Simulation summary

NaBiMoReO8 in I-4; HSE06 hybrid DFT; sizes of the largest moments within atomic spheres (Re): 0.33 μB
marcasite-type FeSe2 in Pnnm, selenium vacancy defect, under the most favorable growth conditions for the defect; r2SCAN with HSE06 band edges; formation energy with Fermi level at valence band top (charge +1): 2.49 eV; formation energy with Fermi level at valence band top (charge 0): 3.19 eV; formation energy with Fermi level at valence band top (charge -1): 3.92 eV; formation energy with Fermi level at valence band top (charge -2): 4.82 eV; formation energy with Fermi level at valence band top (charge -3): 6.46 eV
Hg(OH)F in P212121, positive charge carriers (holes); HSE06+SOC; highest power factor over relaxation time (300 K): 13 ×10¹⁰ W/(m K² s); highest power factor over relaxation time (600 K): 30 ×10¹⁰ W/(m K² s); highest power factor over relaxation time (900 K): 37 ×10¹⁰ W/(m K² s)
NiAs-type MgTe in P63/mmc, hydrogen interstitial, under the most favorable growth conditions for the defect; r2SCAN+rVV10 with HSE06 band edges; formation energy with Fermi level at valence band top (charge +1): 1.17 eV; formation energy with Fermi level at valence band top (charge -1): 3.93 eV
PtCu3 in P4/nmm; r2SCAN meta-GGA; calculated band gap: 0.00 eV; vs lab value: PtCu3 (disordered fcc (A1), Fm-3m): band gap = 0 eV (metallic, no gap)
ordered Ga0.5Al0.5P in P-4m2, antisite phosphorus on the aluminum sublattice, under the most favorable growth conditions for the defect; r2SCAN with HSE06 band edges; formation energy with Fermi level at valence band top (charge +2): -0.60 eV; formation energy with Fermi level at valence band top (charge +1): 0.56 eV; formation energy with Fermi level at valence band top (charge 0): 2.02 eV; formation energy with Fermi level at valence band top (charge -1): 4.19 eV; formation energy with Fermi level at valence band top (charge -2): 6.63 eV; formation energy with Fermi level at valence band top (charge -3): 9.71 eV
Y6N5 in C2/m; r2SCAN meta-GGA; interband ε2 (3 eV): 4.6; interband ε2 (5 eV): 4.2
RbMg4Bi3 in P4/mmm; MN12-L; mean electron effective mass: 0.40 m_e
V2CrIr2CuAl2 in P-4m2; r2SCAN meta-GGA; states at the Fermi level per eV per atom of its element (V 3d): 0.70; states at the Fermi level per eV per atom of its element (Cr 3d): 0.66; states at the Fermi level per eV per atom of its element (Ir 5d): 0.26; states at the Fermi level per eV per atom of its element (Cu 3d): 0.10; states at the Fermi level per eV per atom of its element (Al 3p): 0.11
TaPd9Ga2 in I4/mmm, I4/mmm-type order, 56% pairs of dissimilar atoms; HSEsol; calculated band gap: 0.00 eV
CuMnTe3 in P-1; r2SCAN meta-GGA; sizes of spin moments (with spin-orbit coupling, Mn): 3.69 μB; net spin moment (with spin-orbit coupling): 3.08 μB per formula unit
alpha-Bi2SeO5, +4.5% (001) biaxial strain; r2SCAN+rVV10; volume: 16.8 Å³/atom; vs lab value: unstrained Bi2SeO5 (Aem2): volume = 15.91 Å³/atom (293 K, diffraction)
RbLaHgCl6 in P-31c; r2SCAN+rVV10; mean Bader charge (Rb): 0.88 e; mean Bader charge (La): 2.13 e; mean Bader charge (Hg): 0.97 e; mean Bader charge (Cl): -0.66 e
CuZn3Ga in Cmcm; DFT (PBEsol); density of states within about 0.2 eV of the Fermi level: 0.197 states/eV per atom; shear modulus (Hill average): 45.89 GPa; Young's modulus (Hill average): 118.8 GPa; Poisson's ratio (Hill average): 0.295; longitudinal speed of sound in a polycrystal: 4.505 km/s; transverse speed of sound in a polycrystal: 2.431 km/s
BaMgBiH in P4/nmm, (100) surface, 9.4 Å film; HSE06 hybrid DFT; surface energy: 0.58 J/m2
P63/mmc Ru(10-10) on I41/a BaWO4(001), fit 2; r2SCAN+rVV10 with HSE06 band edges (remark: this method failed a lab check: a barrier's change between two metals on one substrate); electron barrier: 1.92 eV; hole barrier: 4.30 eV
Ba3Cu2O5 (112) surface in Immm, outermost layer half a plane of BaO, subsurface Cu, from the bulk band edges; HSE06 hybrid DFT; surface ionization energy: 4.53 eV
PrP3O9 in C2221; r2SCAN meta-GGA (remark: without LO-TO splitting); highest zone-center phonon frequency: 1280 cm-1
Fm-3m KCl(100) on F-43m BAs(110); r2SCAN+rVV10; work of separation: 0.187 J/m²; shortest distance across: 3.48 Å; interface dipole: -0.204 eV
In2GaSb3 in Cmc21; PET-MAD-S 1.6 (machine-learned potential); lowest optical phonon at the zone centre (negative if imaginary): 32.81 cm⁻¹; mean lattice thermal conductivity at 300 K: 8.814 W/(m K); mean lattice thermal conductivity at 300 K with a single isotope of each element: 8.865 W/(m K)
Tl3CoBr6 in Cmc21; r2SCAN+U+rVV10; plasma frequency: 0.83 eV; rms Fermi velocity: 1.18 ×10⁵ m/s; resistivity times mean free path: 94.4 ×10⁻¹⁶ Ω m²; lowest plasma frequency: 0.70 eV; highest plasma frequency: 0.89 eV; resistivity times mean free path along best axis: 81.7 ×10⁻¹⁶ Ω m²
Li2BeSiS4 in Pc, temperature: 300; Boltzmann equation in PET-MAD, on a structure that the potential relaxed and DFT didn't; share of the lattice thermal conductivity that is tunnelling between modes at 300 K by the Boltzmann equation in a learned potential: 1.26 %; share of the heat-carrying phonons' scattering that is by four-phonon collisions at 300 K by the Boltzmann equation in a learned potential: 8.7 %; free path beyond which half of the heat is carried at 300 K by the Boltzmann equation in a learned potential: 127.0 nm; lattice thermal conductivity along a at 300 K by the Boltzmann equation in a learned potential: 12.60 W/(m K); lattice thermal conductivity along b at 300 K by the Boltzmann equation in a learned potential: 12.93 W/(m K); lattice thermal conductivity along c at 300 K by the Boltzmann equation in a learned potential: 12.80 W/(m K)
Ti2Cu3Ag3 in Pmm2, periodic 1/1 multilayer; PET-MAD-S 1.6 (machine-learned potential); elastic Debye temperature: 312.7 K
tetragonal Mo5Si3(100)/tetragonal VNi3(001); r2SCAN+rVV10; work of separation: 5.21 J/m²; shortest distance across: 2.33 Å; contact potential: -0.517 eV